Calculated properties

Formula  Symmetry  System  Functional  Remark  Result  lab value
AgCuIn$_2$Te$_4$(001) surface  I-4  terminated by half a layer of Te over CuIn, from the bulk band edges  r²SCAN+rVV10  -  E$_{vac}$ − E$_{VBM}$ 4.59 eV  -
Sc4HfCo5  P4/mmm  -  r²SCAN  -  average imaginary part of the interband relative permittivity (800–2500 nm) 16  -
1L WSe$_2$ in contact with NiSi$_2$ (110)  -  -  r²SCAN+rVV10  -  unrelaxed interfacial cleavage energy 0.363 J/m2; out-of-plane spacing between the 2D layer and the electrode 3.381 Å; WF of the contact 4.935 eV; vacuum-level shift ΔE$_{vac}$ upon sheet adsorption -0.232 eV  -
Cs$_2$BeH$_4$  Pnma  -  r²SCAN shifted to the HSE06 gap  -  energy at which direct absorption first reaches 1 per micrometre 5.39 eV; calculated offset of the absorption onset above the band gap 0.01 eV; energy at which direct absorption first reaches 10 per micrometre 5.63 eV; α$_{dir}$(589 nm) 0.00 per μm; photovoltaic efficiency limit of a 0.5 μm film from direct optical transitions 0.0 %  -
Sr$_5$Se$_4$S  I4/mmm  hole-type charge carriers  r²SCAN with spin–orbit coupling  -  (PF/τ)_max (300 K) 5.3 ×10¹⁰ W/(m K² s); (PF/τ)_max (600 K) 13 ×10¹⁰ W/(m K² s); (PF/τ)_max (900 K) 28 ×10¹⁰ W/(m K² s)  -
K2Zn2Si8O19  C2  -  r²SCAN  -  ε$_s$ 5.7  -
Rh$_7$Bi$_4$S$_4$  C2/m  -  r²SCAN  -  imaginary part of the dielectric constant due to interband transitions at 0.5 eV 61; imaginary part of the dielectric constant due to interband transitions at 0.75 eV 39; imaginary part of the dielectric constant due to interband transitions at 1 eV 36; imaginary part of the dielectric constant due to interband transitions at 1.25 eV 27; imaginary part of the dielectric constant due to interband transitions at 1.5 eV 22; imaginary part of the dielectric constant due to interband transitions at 2 eV 20  -
W$_2$Cr  I4/mmm  -  r²SCAN  -  bare Drude plasma energy 6.63 eV; solar absorptance of an opaque sample 37 %; VLT (10 nm film) 15 %; spectral extent of optical hyperbolicity 0.00 eV; average imaginary part of the interband relative permittivity (800–2500 nm) 29  -
Pd$_8$PTe$_2$  C2/m  -  r²SCAN  -  average imaginary part of the interband relative permittivity (800–2500 nm) 36  -
AmZrF$_6$  Cmme  -  HSE  -  calculated band gap 2.15 eV  -
CaAu$_2$Ga$_5$  C2/m  -  r²SCAN  -  ε′(633 nm) -11; ε″(633 nm) 31  -
IrBiSe  P2$_1$3  -  r²SCAN+D3(BJ)-ATM  -  cell volume per atom 21.1 Å³/atom  -
Zr3Nb3Ru10B4  Amm2  -  r²SCAN  -  ρ × λ (worst axis) 48.9 ×10⁻¹⁶ Ω m²  -
Rb$_2$NaPaTe$_4$  P2/m  -  r²SCAN+rVV10  -  Rb RMS displacement per axis at 298 K 0.157 Å; Na RMS displacement per axis at 298 K 0.168 Å; Pa RMS displacement per axis at 298 K 0.103 Å; Te RMS displacement per axis at 298 K 0.126 Å  -
La3GaSi2  Pnma  -  r²SCAN  -  N_5d(E$_F$) of La in states/(eV·La atom) 0.74; N_4f(E$_F$) of La in states/(eV·La atom) 0.055; N_4s(E$_F$) of Ga in states/(eV·Ga atom) 0.049; N_4p(E$_F$) of Ga in states/(eV·Ga atom) 0.14; N_3p(E$_F$) of Si in states/(eV·Si atom) 0.18  -
diantimony triselenide (Sb$_2$Se$_3$)  R-3c  electron carriers  HSE06 with spin–orbit coupling  -  Seebeck coefficient S at T = 300 K and doping concentration 1e+18 cm⁻³ -490 μV/K; Seebeck coefficient S at T = 300 K and doping concentration 1e+19 cm⁻³ -298 μV/K; Seebeck coefficient S at T = 300 K and doping concentration 1e+20 cm⁻³ -139 μV/K; Seebeck coefficient S at T = 300 K and doping concentration 1e+21 cm⁻³ -42 μV/K  -
Ca$_6$Bi$_3$P  C2/m  -  r²SCAN with spin–orbit coupling  -  r2SCAN band gap with spin-orbit coupling 0.89 eV  -
lanthanum gallium oxide (LaGaO$_3$)  Imma  -  GGA-PBEsol  -  calculated minimum vertical band gap 3.620 eV  LaGaO3 (Pnma): band gap 4.4 eV
rubidium hydroxide (RbOH)  Cmc2$_1$  -  r²SCAN  signs depend on the cell's orientation  linear electrooptic coefficient r23 (electronic only) 0.44 pm/V; linear electrooptic coefficient r13 (electronic only) 0.08 pm/V; linear electrooptic coefficient r42 (electronic only) 0.44 pm/V; linear electrooptic coefficient r33 (electronic only) 0.61 pm/V; linear electrooptic coefficient r51 (electronic only) 0.08 pm/V  -
InGaS2Te  Cc  -  GGA-PBEsol  -  cell volume per atom 27.7 Å³/atom  -
hafnium iodide (HfI$_4$)  C2/c  Hf-site Sc (Sc$_\text{Hf}$)  r²SCAN+rVV10 with HSE06 band edges  further charges may be stable  charge-state transition level (0/-1) referenced to the VBM 1.19 eV; charge-state transition level (0/-1) under the CBM 1.68 eV  -
BaIrGa$_6$  P4/mmm  -  r²SCAN  -  enthalpy of formation -0.48 eV atom⁻¹  -
BaMnAl4  Pmma  -  r²SCAN  -  net magnetization 0.00 Bohr magnetons per atom  -
I4/mcm Ni2B(101) on Pnma NiSi(011), fit 2  -  -  r²SCAN+rVV10  -  ideal work of separation (W$_{sep}$) 3.96 J/m2; minimum distance across the interface d$_{min}$ 2.09 Å; work function difference (Ni$_2$B minus NiSi) 0.196 eV  -
Zr3GeC  Cmcm  -  r²SCAN  -  minimum zirconium–carbon bond distance d$_{min}$ 2.30 Å; minimum zirconium–germanium bond distance d$_{min}$ 2.79 Å  -
BaCa2Ti2O7  I4/mmm  -  r²SCAN  -  cell volume per atom 12.6 Å³/atom  -
BaSi$_6$ON$_8$  Imm2  at 600 K  r²SCAN  -  κ$_L$,a 6.7 W/m·K; LTC along the b-axis 6.5 W/m·K; κ$_L$,c 8.9 W/m·K  -
Ca$_3$Ni$_6$SiB$_2$  R-3m  -  r²SCAN  -  Bader partial charge averaged over Ca sites 1.29 e; Bader partial charge averaged over Ni sites -0.41 e; Bader partial charge averaged over Si sites -0.77 e; Bader partial charge averaged over B sites -0.33 e  -
Sn$_3$As$_4$  P-43m  -  DFT-LDA  -  cell volume per atom 26.1 Å³/atom  -
K4Er3ScO8  R-3m  interstitial H, in the growth that favours it most  r²SCAN with HSE06 band edges  -  E$_{form}$ (E$_F$ at midgap) 1.40 eV  -
Rb4NaNb5O15  Pm  (011) surface  r²SCAN  -  specific surface energy 0.79 J/m2  -
MgGa2SnAs4  I-42m  Cr on Sn's site, in the growth that favours it most  r²SCAN+rVV10 with HSE06 band edges  further charges may be stable  E$_{form}$ (E$_F$ at midgap) 1.64 eV  -